First-principles data

## Cd$_3$Tl$_2$Sb$_3$ (C2/m, monoclinic)
r²SCAN+rVV10 results
remark: without LO-TO splitting
highest phonon wavenumber at q = 0 (without LO–TO splitting): 165 cm^-1

## Mo3Te2Se2S2 (P3m1)
r²SCAN+rVV10 results
remark: has imaginary modes; without LO-TO splitting
highest phonon wavenumber at q = 0 (without LO–TO splitting): 441 cm^-1

## BaCa$_2$Ti$_2$H$_{14}$ (I4/mmm, tetragonal)
r²SCAN results
remark: without LO-TO splitting
highest phonon wavenumber at q = 0 (without LO–TO splitting): 1508 cm^-1

## Hf2Ge (I4/mcm), +1.5% shear strain between [001] and [110]
GGA-PBEsol results
remark: without LO-TO splitting
highest phonon wavenumber at q = 0 (without LO–TO splitting): 259 cm^-1

## Hg$_7$S$_2$Se$_3$Te$_2$ (R3m, rhombohedral)
PET-OMAD-S (machine-learned potential) results
remark: without LO-TO splitting
highest phonon wavenumber at q = 0 (without LO–TO splitting): 254 cm^-1

## ordered ZnSe$_{0.25}$Te$_{0.75}$ (Cmmm, orthorhombic)
PET-OMat-S (machine-learned potential) results
remark: without LO-TO splitting
highest phonon wavenumber at q = 0 (without LO–TO splitting): 150 cm^-1

## TaNb$_3$BiN$_3$ (Cm, monoclinic)
GGA-PBEsol results
remark: without LO-TO splitting
highest phonon wavenumber at q = 0 (without LO–TO splitting): 601 cm^-1

## V3N (P6322)
GGA-PBEsol results
remark: without LO-TO splitting
highest phonon wavenumber at q = 0 (without LO–TO splitting): 713 cm^-1

## RbVO2(SO4)·3H2O (P21)
r²SCAN results
remark: without LO-TO splitting
highest phonon wavenumber at q = 0 (without LO–TO splitting): 3694 cm^-1

## Sr$_2$CoN$_2$O$_8$ (C2/m, monoclinic)
MACE-MPA-0 (machine-learned potential) results
remark: without LO-TO splitting
highest phonon wavenumber at q = 0 (without LO–TO splitting): 978 cm^-1

## AuCuAl (P3m1, trigonal)
MACE-MPA-0 (machine-learned potential) results
remark: without LO-TO splitting
highest phonon wavenumber at q = 0 (without LO–TO splitting): 257 cm^-1

## strontium arsenide (Sr$_3$As$_2$) (Immm, orthorhombic)
GGA-PBEsol results
remark: without LO-TO splitting
highest phonon wavenumber at q = 0 (without LO–TO splitting): 157 cm^-1

## Al$_5$P$_2$As$_2$Bi (R3m, rhombohedral)
r²SCAN results
remark: without LO-TO splitting
highest phonon wavenumber at q = 0 (without LO–TO splitting): 441 cm^-1

## BaAg2GeTe3Se (P1)
r²SCAN+rVV10 results
remark: without LO-TO splitting
highest phonon wavenumber at q = 0 (without LO–TO splitting): 260 cm^-1

## Ba$_4$BiO$_6$ (R$\bar{3}$c, rhombohedral)
HSE results
remark: without LO-TO splitting
highest phonon wavenumber at q = 0 (without LO–TO splitting): 464 cm^-1

## Cu$_3$Ta$_7$O$_{19}$ (P6$_3$/m, hexagonal)
r²SCAN results
remark: without LO-TO splitting
highest phonon wavenumber at q = 0 (without LO–TO splitting): 997 cm^-1

## 9R-barium ruthenate (R$\bar{3}$m, rhombohedral)
r²SCAN+D3 results
remark: without LO-TO splitting
highest phonon wavenumber at q = 0 (without LO–TO splitting): 643 cm^-1
measured: highest zone-centre phonon 625 cm⁻¹ (9-layer polytype, single crystal, 300 K, Raman scattering)

## V$_5$Pd (Cmmm, orthorhombic), external pressure of 3 GPa
GGA-PBEsol results
remark: without LO-TO splitting
highest phonon wavenumber at q = 0 (without LO–TO splitting): 298 cm^-1

## BeIn$_2$S$_4$ (I$\bar{4}$2m, tetragonal)
r²SCAN results
remark: without LO-TO splitting
highest phonon wavenumber at q = 0 (without LO–TO splitting): 533 cm^-1

## MgPbSSe (P4/mmm, tetragonal)
DFT-LDA results
remark: without LO-TO splitting
highest phonon wavenumber at q = 0 (without LO–TO splitting): 200 cm^-1

## CV$_2$ (P$\bar{3}$m1, trigonal), +1.2% [11$\bar{2}$0] uniaxial strain
PET-MAD-S 1.6 (machine-learned potential) results
remark: without LO-TO splitting
highest phonon wavenumber at q = 0 (without LO–TO splitting): 702 cm^-1

## SrIrO$_3$ (Imma, orthorhombic)
PET-OMat-S (machine-learned potential) results
remark: without LO-TO splitting
highest phonon wavenumber at q = 0 (without LO–TO splitting): 619 cm^-1

## ordered Mg$_{0.6}$Zn$_{0.4}$S (I$\bar{4}$m2, tetragonal)
GGA-PBEsol results
remark: without LO-TO splitting
highest phonon wavenumber at q = 0 (without LO–TO splitting): 420 cm^-1

## Ba3SrN4Cl2 (P1)
GGA-PBEsol results
remark: without LO-TO splitting
highest phonon wavenumber at q = 0 (without LO–TO splitting): 1310 cm^-1

## Ti$_2$AgZnGa$_2$ (P$\bar{6}$m2, hexagonal), external pressure of 12 GPa
GGA-PBEsol results
remark: without LO-TO splitting
highest phonon wavenumber at q = 0 (without LO–TO splitting): 285 cm^-1

## Sc$_2$HfNbGe$_2$ (P$\bar{4}$m2, tetragonal), same cell size and shape as Sc$_2$TiNbGe$_2$
HSE results
remark: without LO-TO splitting
highest phonon wavenumber at q = 0 (without LO–TO splitting): 276 cm^-1

## ScAlTiO5 (Pnma)
r²SCAN results
remark: without LO-TO splitting
highest phonon wavenumber at q = 0 (without LO–TO splitting): 938 cm^-1

## alpha-SnO (P4/nmm), -3% uniaxial strain along [110], other dimensions held
r²SCAN+D3(BJ) results
remark: without LO-TO splitting
highest phonon wavenumber at q = 0 (without LO–TO splitting): 534 cm^-1

## Hf$_3$TiC$_2$Ge$_2$ (P3m1, trigonal)
GGA-PBEsol results
remark: without LO-TO splitting
highest phonon wavenumber at q = 0 (without LO–TO splitting): 615 cm^-1

## Ag6ZnF8 (R-3)
r²SCAN results
remark: without LO-TO splitting
highest phonon wavenumber at q = 0 (without LO–TO splitting): 424 cm^-1

## Mg2Pt6B (Fm-3m)
DFT-LDA results
remark: without LO-TO splitting
highest phonon wavenumber at q = 0 (without LO–TO splitting): 655 cm^-1

## Ga$_5$AlPN$_5$ (P3m1, trigonal)
PET-OMat-S (machine-learned potential) results
remark: without LO-TO splitting
highest phonon wavenumber at q = 0 (without LO–TO splitting): 740 cm^-1